Calculated properties

We ran HSE06 on CoRuP in F-43m and found that its calculated band gap is 0.00 eV. When tetrafluoromethane in I-43m is calculated with r²SCAN+rVV10, the calculated band gap is 10.22 eV. We ran HSE12+SOC on LaY2Rh3C6 in C2 and found that its calculated band gap is 0.00 eV. When Ba4AgZn in P4/mmm is calculated with HSE06, the calculated band gap is 0.00 eV. When RbTlHg2Se4 in I222 is calculated with HSE06, the calculated band gap is 1.98 eV. We ran HSE06 on Sr6Ta2O11 in P1 and found that its calculated band gap is 5.23 eV. We ran HSE06 on Ag2ZnBr2Cl2 in Pmn21 and found that its calculated band gap is 3.57 eV. When bismuth(III) phosphate(1 0 0) surface in Cmcm (film thickness 3.5 Å) is calculated with HSE06, the calculated band gap is 4.67 eV. Measurements on bulk BiPO4 (P21/c) find a band gap of 3.87 eV (powder, diffuse reflectance). When β-magnesium orthosilicate is calculated with HSE06, the calculated band gap is 6.65 eV. As measured, Mg2SiO4 (forsterite, Pnma) has a band gap of 8.7 eV (300 K, normal-incidence specular reflectance). We ran HSE06 on CsYSeS in P63mc and found that its calculated band gap is 2.81 eV. We ran r2SCAN on Ca2LaCu4Ga2 in C2/m and found that its calculated band gap is 0.00 eV. We ran HSE06 on AgNi2I6 in P-31m and found that its calculated band gap is 0.00 eV.